Computed values

Formula; Symmetry; Case; Theory; Result; experimental value
purple plague (gold dialuminide) (AuAl2); -; -; DFT (PBEsol); "average linear CTE at 300 K 10.29 ×10⁻⁶ K⁻¹; Grüneisen constant γ at 300 K 1.676; CP(T = 300 K) 70.02 J/(mol K); entropy at 298.15 K 89.91 J/(mol K)"; -
KCu6As3; Cm; -; PBEsol, quasi-harmonic to first order, at constant pressure; isobaric heat capacity Cp at 300 K (PBEsol) 246 J/(mol K); -
In2PAs; P3m1; -; DFT (PBEsol); "minimum optical phonon frequency ω_min at the Γ point (imaginary modes negative) 45.07 cm-1; average linear CTE at 300 K 4.506 ×10⁻⁶ K⁻¹; linear thermal expansion coefficient perpendicular to the c axis at 300 K 4.321 ×10⁻⁶ K⁻¹; linear thermal expansion coefficient parallel to the c axis at 300 K 4.877 ×10⁻⁶ K⁻¹; Grüneisen constant γ at 300 K 0.567; CP(T = 300 K) 93.16 J/(mol K)"; -
NaCl-type terbium monobismuthide (TbBi); -; -; PBEsol, quasi-harmonic to first order, at constant pressure, with the electrons' part, if any; isobaric heat capacity Cp at 300 K (PBEsol) 50.0 J/(mol K); -
Ba; Im-3m; at 3 GPa; DFT (PBEsol); "CP(T = 300 K) 25.60 J/(mol K); entropy at 298.15 K 60.21 J/(mol K)"; Ba (Im-3m) at ambient pressure: heat capacity = 28.1 J/(mol K) (298.15 K, evaluated compilation), standard entropy = 62.5 J/(mol K) (298.15 K, evaluated compilation)
WMo; P4/nmm; -; DFT (PBEsol); entropy at 298.15 K 61.52 J/(mol K); -
Co3IrAs4; Pm; -; a learned potential, quasi-harmonic to first order, at constant pressure, on a structure that the potential relaxed and DFT didn't; molar heat capacity Cp at 300 K using a machine-learning force field 189.6 J/(mol K); -
CaIrSi3; I4mm; element: Ir; PBEsol, harmonic; "ω_upper/ω_lower for the first phonon band gap (PBEsol, 1 if none) 1.14; harmonic ZPVE at the GGA-PBEsol level 41.9 meV/atom; PBEsol vibrational entropy S_vib at 298 K 137.0 J/(mol K); Ir-projected mean phonon frequency from PBEsol 134 cm-1; iridium mean force constant ⟨F⟩ calculated with PBEsol 283 N/m; one-dimensional root mean square displacement of iridium atoms at 0 K (PBEsol) 0.0292 angstrom"; -